* Y7Pt2Se2 [Imm2, #44], neutral vacancy on the yttrium sublattice (next to 2 Pt and 2 Se), 33-atom supercell, elemental reference states: PET-OMat-S (machine-learned potential) formation enthalpy 2.11 eV
* Co2FeSi [Fm-3m, #225]: GGA-PBE formation enthalpy -0.35 eV/atom [observed: formation enthalpy = -154 kJ/mol (powder, 298 K, high-temperature direct synthesis calorimetry)]
* RbLaIn2Cl6 [R3, #146]: GGA-PBEsol bulk modulus K 13 GPa
* Ga2AlNAs2 [I-4m2, #119], under 5 GPa: GGA-PBEsol (remark: without LO-TO splitting) highest optical phonon frequency at Γ 479 cm^-1
* ZnGa3 [P4/mmm, #123]: r²SCAN perceptual lightness L* 95, CIELAB a* (+ red, − green) 0.00, colour coordinate b* -1, chroma (C*ab) 1
* Mg5Cd3Hf4O16 [C2, #5]: a hybrid's calculation of manganese's light (HSE06 ΔSCF on r2SCAN+U's structure, scaled to measurement) luminescence energy of divalent manganese 2.44 eV
* SrZnNi(PO4)2 [P-1, #2], (001) surface, outermost layer Sr, subsurface O, from the bulk band edges: HSE surface electron affinity (EA) 0.58 eV
* In2Te2Se [I41md, #109]: HSE06 with spin–orbit coupling undoped a-axis Seebeck coefficient at 900 K 170 μV/K, thermopower S (undoped, c direction, 900 K) -699 μV/K
* Pd8Se2S [C2/m, #12]: r²SCAN absorption cross section per unit volume of a small sphere in water from 400 to 700 nm 16 μm²/μm³, absorption cross section per unit volume of a small sphere in water from 700 to 1350 nm 5.0 μm²/μm³
* C6H4F2O [P212121, #19]: r2SCAN+rVV10 calculated Eg (direct) 4.57 eV
* V3Sn2 [R-3m, #166]: r²SCAN mass density 6.98 g cm⁻³, cohesive energy per atom 4.18 eV/atom, DOS(EF) 0.581 per eV per atom
* Cs4KBr5 [I4/mmm, #139]: r2SCAN+rVV10 effective hole mass parallel to the ab plane 12 m₀, mh* along c 4.8 m₀